As measured, Mn2P (C22 type, P-62m, 9 atoms per cell) is found to have a cell volume V of 111 Å³. MoB2 (C32, P6/mmm, 3 atoms per cell, 68 at% B) was studied experimentally, and its cell volume V equals 24 Å³. Ti2CCl2 (P-3m1, 5 atoms per cell, powder XRD) was studied experimentally, and its cell volume V equals 78 Å³. As measured, K4BaV2S8 (Ibam, 60 atoms per cell, 153 K, diffraction) is found to have a cell volume V of 1630 Å³. As measured, ZrFe2 (C15, Fd-3m, Z = 8) is found to have a cell volume V of 350 Å³. As measured, CoH9C3N6 (R-3, hexagonal axes, Z = 6, diffraction) is found to have a cell volume V of 1110 Å³. As measured, ZrSe3 (P21/m, Z = 2, diffraction) is found to have a cell volume V of 191 Å³. As measured, Na4NpO5 (β, I4/m, Z = 2) is found to have a cell volume V of 260 Å³. As measured, H6C6Se (Pbcn, Z = 8, 90 K, diffraction) is found to have a cell volume V of 1190 Å³. As measured, Sr3Li2 (P42/mnm, Z = 4, 293 K, diffraction) is found to have a cell volume V of 844 Å³. As measured, C5H4N2O (P21/c, 48 atoms per cell, 224 K, diffraction) is found to have a cell volume V of 507 Å³. As measured, C3H3O2 (P21/m, 32 atoms per cell, 293 K, diffraction) is found to have a cell volume V of 303 Å³. As measured, KFeH8C6N3O10 (P2/c, Z = 2, 110 K, diffraction) is found to have a cell volume V of 618 Å³. Cu2Cl2O (Fddd, 40 atoms per cell, diffraction) was studied experimentally, and its cell volume V equals 695 Å³. As measured, KHoMo2O8 (Pbcn, Z = 4, 273 K, diffraction) is found to have a cell volume V of 732 Å³. H4C3NO (P21/c, 36 atoms per cell, 173 K, diffraction) was studied experimentally, and its cell volume V equals 311 Å³.